First-principles data

## monoclinic FePd₈Pt₂ (space group #12)
r2SCAN meta-GGA results
energy above hull: 18 meV/atom
cohesive energy: 4.53 eV/atom
states at Fermi level: 0.98 per eV per atom
unenhanced Sommerfeld coefficient: 25.4 mJ/(mol K²)
density: 13.24 g/cm³
formation energy with spin-orbit coupling: -0.093 eV/atom

## tetragonal LaRhGa(1 0 0) surface (space group #129), d_slab = 10.7 Å
PBEsol+DMFT results
electronic heat capacity coefficient γ: 6.261 mJ/(mol K²)

## hexagonal LaRu₂Zn₃ (space group #191)
r2SCAN meta-GGA results
energy above hull: 90 meV/atom
cohesive energy: 3.68 eV/atom
states at Fermi level: 0.64 per eV per atom
unenhanced Sommerfeld coefficient: 9.06 mJ/(mol K²)
density: 8.69 g/cm³

## monoclinic ScFeGa (space group #12)
r2SCAN meta-GGA results
energy above hull: 141 meV/atom
cohesive energy: 4.16 eV/atom
states at Fermi level: 0.65 per eV per atom
unenhanced Sommerfeld coefficient: 4.59 mJ/(mol K²)
density: 5.67 g/cm³

## monoclinic NiSe₂Cl (space group #12)
r2SCAN+rVV10 results
energy above hull: 99 meV/atom
cohesive energy: 3.36 eV/atom
states at Fermi level: 0.14 per eV per atom
unenhanced Sommerfeld coefficient: 1.28 mJ/(mol K²)
density: 5.25 g/cm³

## scheelite-type LaAsO₄
DFT (PBEsol) results
lowest optical phonon at the zone centre (negative if imaginary): 112.6 cm⁻¹
mean linear thermal expansion coefficient at 300 K: 6.935 10⁻⁶/K
mean Grüneisen parameter at 300 K: 1.188
heat capacity at constant pressure at 300 K: 114.66 J/(mol K)
entropy at 298.15 K: 121.98 J/(mol K)

## Y2ScHfAs4 (space group P2/m)
r2SCAN meta-GGA results
energy above hull: 4 meV/atom
cohesive energy: 5.36 eV/atom
states at Fermi level: 0.21 per eV per atom
unenhanced Sommerfeld coefficient: 4.08 mJ/(mol K²)
density: 6.57 g/cm³
formation energy with spin-orbit coupling: -1.596 eV/atom

## Y2RuAuAl4 (space group Amm2)
r2SCAN meta-GGA results
energy above hull: 83 meV/atom
cohesive energy: 4.73 eV/atom
states at Fermi level: 0.54 per eV per atom
unenhanced Sommerfeld coefficient: 10.16 mJ/(mol K²)
density: 6.27 g/cm³
formation energy with spin-orbit coupling: -0.707 eV/atom

## orthorhombic BaMgSi₂ (space group #62)
r2SCAN meta-GGA results
energy above hull: 8 meV/atom
cohesive energy: 3.69 eV/atom
states at Fermi level: 0.18 per eV per atom
unenhanced Sommerfeld coefficient: 1.72 mJ/(mol K²)
density: 3.67 g/cm³

## orthorhombic SrGeOS₂ (space group #19)
r2SCAN meta-GGA results
vibrational entropy (50 K): 18.0 J/(mol K)
vibrational entropy (100 K): 51.0 J/(mol K)
vibrational entropy (200 K): 105.5 J/(mol K)
vibrational entropy (298 K): 145.5 J/(mol K)
vibrational entropy (600 K): 225.0 J/(mol K)
vibrational entropy (1000 K): 286.5 J/(mol K)

## monoclinic AgCrZrS₄ (space group #10)
r2SCAN meta-GGA results
vibrational entropy (50 K): 28.0 J/(mol K)
vibrational entropy (100 K): 74.2 J/(mol K)
vibrational entropy (200 K): 157.5 J/(mol K)
vibrational entropy (298 K): 218.4 J/(mol K)
vibrational entropy (600 K): 334.6 J/(mol K)
vibrational entropy (1000 K): 422.1 J/(mol K)

## chalcopyrite ZnSiAs₂
r2SCAN meta-GGA results
volume at 300 K: 21.63 Å³/atom
density at 300 K: 4.67 g/cm³
static bulk modulus: 77 GPa
bulk modulus at 0 K: 76 GPa
bulk modulus at 300 K: 75 GPa
heat capacity at constant pressure at 300 K: 90.4 J/(mol K)
experimental value: density = 4.69 g/cm³ (chalcopyrite, pycnometric)

## Rh3Li2 (space group R-3m), on the lattice of Rh3Ni2
PBEsol+DMFT results
electronic heat capacity coefficient γ: 9.245 mJ/(mol K²)

## hexagonal Sc₄AuGaC₂ (space group #187)
r2SCAN meta-GGA results
energy above hull: 72 meV/atom
cohesive energy: 5.37 eV/atom
states at Fermi level: 0.50 per eV per atom
unenhanced Sommerfeld coefficient: 9.36 mJ/(mol K²)
density: 5.78 g/cm³
formation energy with spin-orbit coupling: -0.671 eV/atom

## La5Mo4O16 (space group P1)
r2SCAN+U, quasi-harmonic to first order, at constant pressure, with the electrons' part, if any results
heat capacity at constant pressure at 300 K by r2SCAN+U: 503 J/(mol K)

## rhombohedral Cu₂Cr₃AsS₈ (space group #166)
r2SCAN meta-GGA results
energy above hull: 0.0 meV/atom
cohesive energy: 3.92 eV/atom
states at Fermi level: 0.40 per eV per atom
unenhanced Sommerfeld coefficient: 13.0 mJ/(mol K²)
density: 4.20 g/cm³

## Ag2AlInO4 (space group C2/m)
r2SCAN meta-GGA results
mean linear thermal expansion coefficient at 300 K: 6.343 10⁻⁶/K
mean Grüneisen parameter at 300 K: 1.057
heat capacity at constant pressure at 300 K: 157.68 J/(mol K)
entropy at 298.15 K: 179.92 J/(mol K)

## BaCu2Au3 (space group P6/mmm)
r2SCAN meta-GGA results
energy above hull: 75 meV/atom
cohesive energy: 3.71 eV/atom
states at Fermi level: 0.44 per eV per atom
unenhanced Sommerfeld coefficient: 6.24 mJ/(mol K²)
density: 11.83 g/cm³
formation energy with spin-orbit coupling: -0.372 eV/atom

## amorphous titanium magnesium oxide (Ti₀.₆₂Mg₀.₃₈O₁.₆₂)
r2SCAN+rVV10 results
remark: a learned potential made the glass
vibrational entropy at 300 K: 2.01 k_B per atom
zero-point energy: 74.5 meV/atom

## tetragonal V₅Mo₄Rh (space group #123)
r2SCAN meta-GGA results
energy above hull: 40 meV/atom
cohesive energy: 5.32 eV/atom
states at Fermi level: 0.68 per eV per atom
unenhanced Sommerfeld coefficient: 16.1 mJ/(mol K²)
density: 8.69 g/cm³

## tetragonal CrFeSiGe (space group #129), SL with (m, n) = (1, 1)
PBEsol+DMFT results
electronic heat capacity coefficient γ: 22.912 mJ/(mol K²)

## monoclinic Sc₈CoAg₂ (space group #12)
r2SCAN meta-GGA results
energy above hull: 17 meV/atom
cohesive energy: 4.03 eV/atom
states at Fermi level: 0.59 per eV per atom
unenhanced Sommerfeld coefficient: 15.4 mJ/(mol K²)
density: 4.50 g/cm³

## orthorhombic Ti₅Rh₄Au (space group #47)
r2SCAN meta-GGA results
energy above hull: 25 meV/atom
cohesive energy: 5.58 eV/atom
states at Fermi level: 0.81 per eV per atom
unenhanced Sommerfeld coefficient: 19.2 mJ/(mol K²)
density: 9.27 g/cm³
formation energy with spin-orbit coupling: -0.728 eV/atom

## Rb2CoSe2 (space group Ibam)
r2SCAN+rVV10 results
isochoric heat capacity (50 K): 64.5 J/(mol K)
isochoric heat capacity (100 K): 99.0 J/(mol K)
isochoric heat capacity (200 K): 117.0 J/(mol K)
isochoric heat capacity (298 K): 121.0 J/(mol K)
isochoric heat capacity (600 K): 124.0 J/(mol K)
isochoric heat capacity (1000 K): 124.5 J/(mol K)

## La4CoTe2 (space group I4/mmm), (100) surface, 4.8 Å film
PBEsol+DMFT results
electronic heat capacity coefficient γ: 16.226 mJ/(mol K²)

## Pu2Rh2In (space group P4/mbm)
r2SCAN meta-GGA results
cohesive energy: 4.61 eV/atom
states at Fermi level: 1.26 per eV per atom
unenhanced Sommerfeld coefficient: 14.85 mJ/(mol K²)
density: 12.61 g/cm³
formation energy with spin-orbit coupling: -0.683 eV/atom

## orthorhombic La₁₁Rh₄Ag₉ (space group #65)
r2SCAN meta-GGA results
energy above hull: 28 meV/atom
cohesive energy: 4.23 eV/atom
states at Fermi level: 0.89 per eV per atom
unenhanced Sommerfeld coefficient: 50.6 mJ/(mol K²)
density: 7.86 g/cm³

## rhombohedral La₆Zn₇ (space group #166)
r2SCAN meta-GGA results
energy above hull: 95 meV/atom
cohesive energy: 2.86 eV/atom
states at Fermi level: 0.85 per eV per atom
unenhanced Sommerfeld coefficient: 26.1 mJ/(mol K²)
density: 6.87 g/cm³

## monoclinic La₂Fe₂Ge₂N (space group #12)
r2SCAN meta-GGA results
energy above hull: 4 meV/atom
cohesive energy: 5.03 eV/atom
states at Fermi level: 0.38 per eV per atom
unenhanced Sommerfeld coefficient: 6.16 mJ/(mol K²)
density: 6.86 g/cm³

## fluorite-type SrCl₂
r2SCAN meta-GGA results
mean linear thermal expansion coefficient at 300 K: 21.98 10⁻⁶/K
mean Grüneisen parameter at 300 K: 1.796
heat capacity at constant pressure at 300 K: 74.52 J/(mol K)
entropy at 298.15 K: 113.58 J/(mol K)
experimental value: linear thermal expansion coefficient = 24.2 10⁻⁶/K (300 K, smoothed values, cast specimen, fused quartz push-rod dilatometry), heat capacity = 75.6 J/(mol K) (298.15 K, evaluated compilation), standard entropy = 117.15 J/(mol K) (298 K)

## hexagonal Y₃ZnIn₃Ge₂ (space group #189)
r2SCAN meta-GGA results
energy above hull: 79 meV/atom
cohesive energy: 3.83 eV/atom
states at Fermi level: 0.36 per eV per atom
unenhanced Sommerfeld coefficient: 7.56 mJ/(mol K²)
density: 6.75 g/cm³

## Ta4Nb2W3 (space group P-3m1)
r2SCAN meta-GGA results
energy above hull: 16 meV/atom
cohesive energy: 7.68 eV/atom
states at Fermi level: 0.93 per eV per atom
unenhanced Sommerfeld coefficient: 19.80 mJ/(mol K²)
density: 15.71 g/cm³
formation energy with spin-orbit coupling: -0.054 eV/atom